formula & symmetry & case & experiment & functional & result \\
\hline
tetragonal SrPtGe$_{3}$ & I4mm, no. 107 & - & - & SevenNet-0 (machine-learned potential) & V/N 21.2 A^3/atom \\
monoclinic BaSeF & C2/m, no. 12 & - & - & r2SCAN+rVV10 & G 23 GPa; Young's modulus 60 GPa \\
cubic Ho$_{3}$Ni$_{6}$Ga$_{2}$ & Im$\bar{3}$m, no. 229 & - & - & DFT (r2SCAN) & 4p-projected electron count per Ga site in the occupied bands 2.5; centroid of the occupied Ga 4p PDOS (E$_{F}$ = 0) -3.35 eV \\
trigonal La$_{2}$Pd$_{3}$NiAl$_{2}$ & P3m1, no. 156 & - & - & DFT (PBEsol) & minimum optical phonon frequency ω$_{min}$ at the Γ point (imaginary modes negative) 55.36 cm-1; basal-plane resistivity due to electron-phonon scattering at 300 K 16.60 micro-ohm cm; e-ph resistivity at 300 K (I ∥ c) 40.19 micro-ohm cm; total EPC strength λ 0.342; electron mean free path at 300 K 6.942 nm \\
hexagonal FeNi$_{3}$ & P$\bar{6}$m2, no. 187 & - & - & DFT (r2SCAN) & mean Bader basin volume V$_{Bader}$ of Fe 10.5 Å3; mean Bader basin volume V$_{Bader}$ of Ni 11.0 Å3 \\
tetragonal MgIn$_{2}$Te$_{4}$ & I$\bar{4}$, no. 82 & - & - & r2SCAN+rVV10 & incompressibility 28 GPa \\
cubic Ti$_{3}$InO & Pm$\bar{3}$m, no. 221 & - & - & DFT (r2SCAN) & G 83.0 GPa; Young's modulus 208 GPa; Poisson's ratio 0.25; density 6.14 g/cm3; B 138 GPa; Ranganathan–Ostoja-Starzewski anisotropy index 0.00 \\
Ca3TeO6 & R-3 & - & - & DFT (r2SCAN) & vibrational contribution to the free energy at 50 K 64 meV atom⁻¹; vibrational contribution to the free energy at 100 K 63 meV atom⁻¹; vibrational contribution to the free energy at 200 K 53 meV atom⁻¹; vibrational contribution to the free energy at 298 K 37 meV atom⁻¹; vibrational contribution to the free energy at 600 K -52 meV atom⁻¹; vibrational contribution to the free energy at 1000 K -224 meV atom⁻¹ \\
hexagonal Hf$_{6}$PtBi$_{2}$ & P$\bar{6}$2m, no. 189 & - & - & DFT (r2SCAN) & elastic tensor component C$_{11}$ 207 GPa; elastic tensor component C$_{12}$ 101 GPa; elastic tensor component C$_{13}$ 86.3 GPa; elastic tensor component C$_{33}$ 180 GPa; elastic tensor component C$_{44}$ 77.5 GPa \\
tetragonal ordered Sr$_{0.75}$Ca$_{0.25}$F$_{2}$ & I4/mmm, no. 139 & - & - & DFT (r2SCAN) & E$_{hull}$ 10 meV atom⁻¹; E$_{coh}$ 5.44 eV per atom; density 4.07 g/cm3 \\
trigonal BiSiTe$_{3}$ & P$\bar{3}$1m, no. 162 & - & BiSiTe3 (R-3): band gap = 0.25 eV (infrared absorption edge) & hybrid DFT (HSE06) & computed minimum direct band gap 1.26 eV; computed band gap including spin-orbit coupling 0.35 eV; computed minimum direct band gap with spin-orbit coupling 0.35 eV \\
Sn(Se$_{1-x}$Te$_{x}$)$_{2}$ (x = 0.1295) & P$\bar{3}$m1, no. 164 & configurationally random alloy & - & r2SCAN+rVV10 & ΔE$_{f}$ -0.40 eV per atom \\